crystal & symmetry & system & theory & remark & result & experiment \\
\hline
MnNbAs & No. 189 & - & PBEsol & not the ground state; doubtful: the cell's symmetry or starting geometry may have kept it from a lower structure & a 6.441 angstrom; unit cell dimension c 3.526 angstrom; crystallographic density Dx 8.761 g cm⁻³; mean nearest-neighbour distance 2.487 angstrom & - \\
stannite HgCu₂SiTe₄ & - & Pd_Hg, 1 in 4 & r2SCAN & - & a 6.131 angstrom; unit cell dimension c 11.72 angstrom; average distance from the impurity site to the 4 nearest atoms 2.656 angstrom; per-atom volume change ΔV/V0 -1.735 % & - \\
La₃Te₄ & No. 220 & - & PBE0 & - & a 9.653 angstrom & a = 9.621 Å (Th3P4 type) \\
Sn₄Ni₃ & No. 12 & - & r2SCAN0 & - & a 12.086 angstrom; length of lattice vector b 3.985 angstrom; unit cell dimension c 5.185 angstrom; unit cell parameter beta 105.09 ° & a = 12.214, b = 4.06, c = 5.219 Å (diffraction, on the paper's own axes) \\
CsInTe2 & C2/c & - & PBE+D3 & it relaxed far from the starting structure & a 12.386 angstrom; length of lattice vector b 12.385 angstrom; unit cell dimension c 17.905 angstrom; unit cell parameter beta 96.98 ° & - \\
B₃N₂P & No. 119 & - & PBEsol & - & a 2.773 angstrom; unit cell dimension c 11.86 angstrom; crystallographic density Dx 3.329 g cm⁻³; mean nearest-neighbour distance 1.670 angstrom; smallest first-neighbour distance of phosphorus 1.866 angstrom; maximum first-shell bond length around phosphorus 1.866 angstrom & - \\
red bronze KMo3O9 & C2/m & - & revTPSS & - & a 15.331 angstrom; length of lattice vector b 7.726 angstrom; unit cell dimension c 6.412 angstrom; unit cell parameter beta 92.26 ° & - \\
CBiO₃ & No. 166 & - & HSE06+D3 & - & a 5.048 angstrom; unit cell dimension c 18.82 angstrom; crystallographic density Dx 6.452 g cm⁻³; mean nearest-neighbour distance 1.530 angstrom; average bond length from Bi to its 6 closest atoms 2.531 angstrom & - \\